Computed values

crystal & symmetry & system & observed & method & remark & result \\
\hline
PdPt3As & Cmcm & - & - & r2SCAN & - & plasma frequency ω_p 5.29 eV; r.m.s. Fermi speed 6.06 ×10⁵ m/s; electrical resistivity times electron MFP 11.4 ×10⁻¹⁶ Ω m²; plasma frequency along the direction where it is lowest 4.95 eV; maximum plasma frequency 5.89 eV; ρλ along the most favorable axis 9.96 ×10⁻¹⁶ Ω m² \\
PbBi6PtI12 & R-3 & - & - & HSE06 & - & calculated smallest direct band-gap energy E_g,dir 1.84 eV; calculated E_g (with SOC) 1.02 eV; calculated direct band gap with SOC 1.13 eV \\
Sc₄Pd₂CuIn(101̄0) surface & R3̄m & d_slab = 6.8 Å & - & r2SCAN & - & DOS near E_F (about ±0.2 eV) 0.699 states/eV per atom \\
CoPd2Te4 & C2/m & - & - & r2SCAN & - & resistivity–mean free path product along the worst axis 25.9 ×10⁻¹⁶ Ω m² \\
Sc₄ZrN₄ & I4/m & - & - & r2SCAN & - & dω/dP of the highest-frequency phonon 3.5 cm-1/GPa; Gruneisen parameter of the highest phonon mode 1.14; minimum Grüneisen coefficient of vibrational modes with wavenumbers of at least 50 cm-1 0.88; bulk modulus 176 GPa \\
Li₄RaSb₂ & R3̄m & (0001) biaxial strain, ε = -0.5% & - & r2SCAN & - & lowest zone-center optical phonon frequency (negative if imaginary) 60.64 cm-1 \\
CeCrTiO6 & P42nm & - & - & r2SCAN+U & - & calculated bandgap 0.53 eV \\
SrRuO₃(100)/Mo(110) stack & - & - & - & r2SCAN+rVV10 & - & work of separation W_sep 3.57 J/m²; minimum interfacial distance 1.97 Å; contact potential difference Φ(SrRuO₃) − Φ(Mo) 0.34 eV \\
La₃Mg & Pm3̄m & - & - & r2SCAN & - & formation energy from the elements -0.04 eV per atom \\
Cu₃Nb₂O₈ & P1̄ & - & - & r2SCAN & - & C45 -7.2 GPa; C46 5.6 GPa; C56 -4.3 GPa \\
Ni6Cu5Ga & Immm & - & - & r2SCAN & - & n(Ni 3d) per atom summed over filled states 8.9; occupied Ni 3d band center relative to the Fermi level -1.50 eV; n(Cu 3d) per atom summed over filled states 9.7; occupied Cu 3d band center relative to the Fermi level -2.93 eV; n(Ga 4s) per atom summed over filled states 1.3; occupied Ga 4s band center relative to the Fermi level -7.56 eV \\
TiSi2O6 & C2/c & Nb on Ti's site & - & r2SCAN with HSE06 band edges & - & number of unpaired spins in charge state +1 0.00; number of unpaired spins in charge state 0 1 \\
CuZnSi4O10 & P4/ncc & - & - & r2SCAN & - & electron effective mass 32.00 m0 \\
Ta₂TiGeSi₅ & C2 & - & - & r2SCAN & - & DOS near E_F (about ±0.2 eV) 0.232 states/eV per atom \\
Sn3VBr8 & R-3m & - & - & HSE06 & - & calculated smallest direct band-gap energy E_g,dir 2.62 eV; calculated E_g (with SOC) 2.57 eV \\
Cu₂SnTe₃(010)/AlInN₂(100) [wurtzite (11-20)] stack & - & - & - & r2SCAN+rVV10 & this method failed a lab check: work of separation & work of separation W_sep 0.98 J/m² \\
AlSe & P6₃mc & two-dimensional crystal, 2 layers thick & - & r2SCAN+D3(BJ) & - & cleavage energy 0.25 J/m² \\
BaCa₂(CO₃)₂F₂ & Cmcm & F-on-O antisite defect (F_{O}), 16h site at (0.2, 0.16, 0.13), under the most favorable growth conditions for the defect & - & r2SCAN with HSE06 band edges & - & ΔE_f(q = +1) with the Fermi energy at the VBM -1.06 eV; ΔE_f(q = 0) with the Fermi energy at the VBM 2.65 eV; ΔE_f(q = -1) with the Fermi energy at the VBM 6.06 eV \\
Pt₄SnSb₃ & Pmm2 & - & - & r2SCAN & - & volume per atom 20.7 Å^3/atom \\
K₃UO₂F₅ & I4₁/a & - & - & r2SCAN & - & calculated bandgap 3.10 eV \\
CaTiIr2Ge & I-4m2 & - & - & PBEsol & - & formation energy from the elements -0.65 eV per atom \\
LiInS2 & Pna21 & - & band gap 3.56 eV (295 K, optical transmittance) & PBE0 & - & calculated bandgap 4.03 eV \\
LaAg₂Al₂ & I4/mmm & - & - & PBEsol & - & lowest zone-center optical phonon frequency (negative if imaginary) 58.44 cm-1 \\
C₆H₉NO₃ & Pca2₁ & - & - & r2SCAN+rVV10 shifted to the HSE06 gap & - & photon energy at which the direct absorption coefficient reaches 1 μm⁻¹ 6.23 eV; calculated optical absorption onset relative to E_g 0.03 eV; photon energy at which the direct absorption coefficient reaches 10 μm⁻¹ 6.46 eV; direct absorption coefficient at 589 nm 0.00 per μm; maximum theoretical PV efficiency for a 0.5-micrometer-thick absorber (direct absorption only) 0.0 % \\